trigonal KSr2Nb3O9 [P-3m1, #164] by r²SCAN -> energy above hull 0.0 meV/atom, cohesive energy 6.31 eV/atom, states at Fermi level 0.21 per eV per atom, unenhanced Sommerfeld coefficient 7.2 mJ/(mol K²), density 5.42 g/cm³
tetragonal Mg2Ni2H5 [P4/mmm, #123] by r²SCAN -> energy above hull 38 meV/atom, cohesive energy 2.92 eV/atom, states at Fermi level 0.13 per eV per atom, unenhanced Sommerfeld coefficient 2.70 mJ/(mol K²), density 4.02 g/cm³
orthorhombic Ca2IrCuAl [Imm2, #44] by r²SCAN -> energy above hull 10 meV/atom, cohesive energy 4.24 eV/atom, states at Fermi level 0.43 per eV per atom, unenhanced Sommerfeld coefficient 5.10 mJ/(mol K²), density 5.83 g/cm³, formation energy with spin-orbit coupling -0.474 eV/atom
orthorhombic La4GeBiN [Cmcm, #63] by r2SCAN+rVV10 -> energy above hull 81 meV/atom, cohesive energy 5.16 eV/atom, states at Fermi level 0.51 per eV per atom, unenhanced Sommerfeld coefficient 8.47 mJ/(mol K²), density 6.96 g/cm³, formation energy with spin-orbit coupling -1.108 eV/atom
orthorhombic HfFeAl [Imma, #74] by r²SCAN -> energy above hull 9 meV/atom, cohesive energy 5.26 eV/atom, states at Fermi level 0.53 per eV per atom, unenhanced Sommerfeld coefficient 3.72 mJ/(mol K²), density 9.24 g/cm³, formation energy with spin-orbit coupling -0.395 eV/atom
NiCuZn4 [C2/m] by r²SCAN -> energy above hull 47 meV/atom, cohesive energy 2.53 eV/atom, states at Fermi level 0.27 per eV per atom, unenhanced Sommerfeld coefficient 3.78 mJ/(mol K²), density 8.42 g/cm³
MgMnRh2 [P4/mmm] by r²SCAN -> energy above hull 0.0 meV/atom, cohesive energy 4.42 eV/atom, states at Fermi level 0.55 per eV per atom, unenhanced Sommerfeld coefficient 5.16 mJ/(mol K²), density 8.34 g/cm³
monoclinic TlCuUS4 [P2_1/m, #11] by r²SCAN -> energy above hull 54 meV/atom, cohesive energy 4.29 eV/atom, states at Fermi level 0.17 per eV per atom, unenhanced Sommerfeld coefficient 2.80 mJ/(mol K²), density 6.69 g/cm³, formation energy with spin-orbit coupling -0.949 eV/atom
orthorhombic CuAg5Au2 [Pbam, #55] by r²SCAN -> energy above hull 38 meV/atom, cohesive energy 3.15 eV/atom, states at Fermi level 0.27 per eV per atom, unenhanced Sommerfeld coefficient 5.04 mJ/(mol K²), density 12.43 g/cm³, formation energy with spin-orbit coupling -0.020 eV/atom
tetragonal Ca2YGaO [P4/mmm, #123] by r²SCAN -> energy above hull 32 meV/atom, cohesive energy 4.35 eV/atom, states at Fermi level 0.08 per eV per atom, unenhanced Sommerfeld coefficient 1.00 mJ/(mol K²), density 4.01 g/cm³
Cr5Ni5Rh2 [C2/m] by r²SCAN -> energy above hull 69 meV/atom, cohesive energy 4.28 eV/atom, states at Fermi level 1.13 per eV per atom, unenhanced Sommerfeld coefficient 32.0 mJ/(mol K²), density 8.67 g/cm³
orthorhombic Ag7SeS2F2 [Imm2, #44] by r²SCAN -> energy above hull 77 meV/atom, cohesive energy 2.94 eV/atom, states at Fermi level 0.27 per eV per atom, unenhanced Sommerfeld coefficient 7.6 mJ/(mol K²), density 6.46 g/cm³
cubic Mg2RhAg [Fm-3m, #225] by r²SCAN -> energy above hull 22 meV/atom, cohesive energy 3.29 eV/atom, states at Fermi level 0.37 per eV per atom, unenhanced Sommerfeld coefficient 3.48 mJ/(mol K²), density 6.70 g/cm³
tetragonal Au4InSn2Sb [I4/mmm, #139] by r²SCAN -> energy above hull 45 meV/atom, cohesive energy 3.25 eV/atom, states at Fermi level 0.39 per eV per atom, unenhanced Sommerfeld coefficient 7.36 mJ/(mol K²), density 11.38 g/cm³, formation energy with spin-orbit coupling -0.103 eV/atom
tetragonal Y2RhAl4Ge2 [I4/mmm, #139] by r²SCAN -> energy above hull 0.0 meV/atom, cohesive energy 4.81 eV/atom, states at Fermi level 0.22 per eV per atom, unenhanced Sommerfeld coefficient 4.59 mJ/(mol K²), density 5.17 g/cm³
orthorhombic LaCoNi [Imma, #74] by r²SCAN -> energy above hull 77 meV/atom, cohesive energy 4.54 eV/atom, states at Fermi level 0.61 per eV per atom, unenhanced Sommerfeld coefficient 4.29 mJ/(mol K²), density 7.28 g/cm³
tetragonal Zr5Ru [P4/mmm, #123] by r²SCAN -> energy above hull 45 meV/atom, cohesive energy 5.99 eV/atom, states at Fermi level 0.94 per eV per atom, unenhanced Sommerfeld coefficient 13.38 mJ/(mol K²), density 7.26 g/cm³
Y2ScSi2 [Immm] by r²SCAN -> energy above hull 47 meV/atom, cohesive energy 5.10 eV/atom, states at Fermi level 0.44 per eV per atom, unenhanced Sommerfeld coefficient 5.25 mJ/(mol K²), density 4.12 g/cm³
orthorhombic Sc3CoZn [Fmmm, #69] by r²SCAN -> energy above hull 66 meV/atom, cohesive energy 3.89 eV/atom, states at Fermi level 0.56 per eV per atom, unenhanced Sommerfeld coefficient 6.60 mJ/(mol K²), density 4.65 g/cm³
tetragonal Zr4CrBi2 [I4/mcm, #140] by r²SCAN -> energy above hull 7 meV/atom, cohesive energy 4.75 eV/atom, states at Fermi level 0.18 per eV per atom, unenhanced Sommerfeld coefficient 2.94 mJ/(mol K²), density 8.14 g/cm³, formation energy with spin-orbit coupling -0.327 eV/atom
orthorhombic Y3Ag4Zn2 [Amm2, #38] by r²SCAN -> energy above hull 52 meV/atom, cohesive energy 3.28 eV/atom, states at Fermi level 0.68 per eV per atom, unenhanced Sommerfeld coefficient 14.31 mJ/(mol K²), density 7.22 g/cm³
tetragonal CaZn2In2 [I4/mmm, #139] by r²SCAN -> energy above hull 43 meV/atom, cohesive energy 2.31 eV/atom, states at Fermi level 0.36 per eV per atom, unenhanced Sommerfeld coefficient 4.20 mJ/(mol K²), density 5.97 g/cm³
orthorhombic CrIr [Pmma, #51] by r²SCAN -> energy above hull 0.0 meV/atom, cohesive energy 5.56 eV/atom, states at Fermi level 0.53 per eV per atom, unenhanced Sommerfeld coefficient 2.48 mJ/(mol K²), density 15.08 g/cm³, formation energy with spin-orbit coupling -0.251 eV/atom
monoclinic PtAsTe4 [C2/m, #12] by r2SCAN+rVV10 -> energy above hull 85 meV/atom, cohesive energy 3.37 eV/atom, states at Fermi level 0.40 per eV per atom, unenhanced Sommerfeld coefficient 5.70 mJ/(mol K²), density 8.25 g/cm³, formation energy with spin-orbit coupling -0.158 eV/atom
Mn2Ru5 [C2/c] by r²SCAN -> energy above hull 56 meV/atom, cohesive energy 5.43 eV/atom, states at Fermi level 0.71 per eV per atom, unenhanced Sommerfeld coefficient 11.76 mJ/(mol K²), density 10.87 g/cm³
hexagonal Y8Te [P-62m, #189] by r²SCAN -> energy above hull 16 meV/atom, cohesive energy 4.25 eV/atom, states at Fermi level 0.86 per eV per atom, unenhanced Sommerfeld coefficient 18.27 mJ/(mol K²), density 4.82 g/cm³, formation energy with spin-orbit coupling -0.334 eV/atom
ScGeSi [Cmcm] by r²SCAN -> energy above hull 51 meV/atom, cohesive energy 4.74 eV/atom, states at Fermi level 0.34 per eV per atom, unenhanced Sommerfeld coefficient 2.43 mJ/(mol K²), density 4.56 g/cm³
Ti2Fe5GaB2 [P4/mbm] by r²SCAN -> energy above hull 156 meV/atom, cohesive energy 5.09 eV/atom, states at Fermi level 0.62 per eV per atom, unenhanced Sommerfeld coefficient 14.6 mJ/(mol K²), density 7.18 g/cm³
rhombohedral Au6Zn8In [R-3, #148] by r²SCAN -> energy above hull 22 meV/atom, cohesive energy 2.51 eV/atom, states at Fermi level 0.30 per eV per atom, unenhanced Sommerfeld coefficient 10.5 mJ/(mol K²), density 11.32 g/cm³, formation energy with spin-orbit coupling -0.213 eV/atom
CeSb [Fm-3m] by r2SCAN+rVV10 -> energy above hull 0.0 meV/atom, cohesive energy 4.93 eV/atom, states at Fermi level 0.45 per eV per atom, unenhanced Sommerfeld coefficient 2.12 mJ/(mol K²), density 6.48 g/cm³, formation energy with spin-orbit coupling -1.364 eV/atom; vs experiment: Sommerfeld coefficient 13 mJ/(mol K²) (in 10 T magnetic field, estimated from 2-5 K data, specific heat), formation enthalpy -253 kJ/mol (powder, 300 K, calorimetry)
monoclinic Cr5Mn [C2/m, #12] by r²SCAN -> energy above hull 26 meV/atom, cohesive energy 3.42 eV/atom, states at Fermi level 0.55 per eV per atom, unenhanced Sommerfeld coefficient 7.68 mJ/(mol K²), density 6.55 g/cm³
zinc-blende indium(III) nitride (InN) by r²SCAN -> energy above hull 13 meV/atom, cohesive energy 3.68 eV/atom, states at Fermi level 0.002 per eV per atom, unenhanced Sommerfeld coefficient 0.010 mJ/(mol K²), density 6.85 g/cm³; vs experiment: density 6.97 g/cm³ (cubic, X-ray); InN (P63mc): cohesive energy 175.2 kcal/mol